Simulation summary

| Compound | Space group | Case | Method | Remark | Result | observed |
|---|---|---|---|---|---|---|
| Mg2Si | Fm-3m | +2.4% uniaxial strain along [111] | DFT (PBE) | - | volume 21.8 Å³/atom | unstrained Mg2Si (Fm-3m): volume = 21.34 Å³/atom (diffraction) |
| InGaSSe | P6_3mc, hexagonal | 2D sheet, 1 layer | rev-vdW-DF2 | - | cleavage energy 0.26 J/m2 | - |
| LaReRuSi2 | I-4m2, tetragonal | - | DFT (r2SCAN) | - | volume 18.2 Å³/atom | - |
| CrB-type NiB(001) slab | - | 10.4 Å film | r²SCAN+rVV10 | doubtful: it includes the strain energy of another functional's geometry | surface energy 3.02 J/m2 | - |
| TiOF | Pmmn | double counting: following, kelvin: 600 | PBEsol+DMFT at 600 K | - | magnetic ions' share of the states at the poorer edge of the gap by DMFT, taken as 0 if there is no gap or a wide band sets it 92 % | - |
| Zr5Ga3Ge | P6_3/mcm, hexagonal | - | DFT (PBEsol) | - | density 7.20 g/cm³; states at Fermi level 0.94 per eV per atom | - |
| Ag2CrO4 | Fddd, orthorhombic | - | hybrid DFT (HSE06) | - | calculated band gap 1.57 eV | Ag2CrO4 (orthorhombic, Pnma): band gap = 1.76 eV (powder, UV-vis diffuse reflectance) |
| Mg2Cr3MoO8 | R-3m, rhombohedral | - | DFT (r2SCAN) | - | density 4.75 g/cm³; cohesive energy 5.50 eV/atom | - |
| NaPdO2 | C2/m, monoclinic | double counting: following, kelvin: 600 | PBEsol+DMFT at 600 K | - | magnetic ions' share of the states at the poorer edge of the gap by DMFT, taken as 0 if there is no gap or a wide band sets it 52 % | - |
| InGaSeTe | P3m1 | sheet, 3 layers | SevenNet-0+D3(BJ) (machine-learned potential) | - | cleavage energy 0.46 J/m2 | - |
| Rb2CrF6 | Fm-3m | - | DFT (PBEsol) | doubtful | density of states within about 0.4 eV of the Fermi level 0.425 states/eV per atom; spin polarisation near the Fermi level 100 % | - |
| HoO(IO3) | Pca2_1, orthorhombic | - | r²SCAN+D4 | - | lowest optical vibration at Γ 52 cm⁻¹; highest vibration at Γ, with the longitudinal shift 804 cm⁻¹; least principal static permittivity 9.52 | - |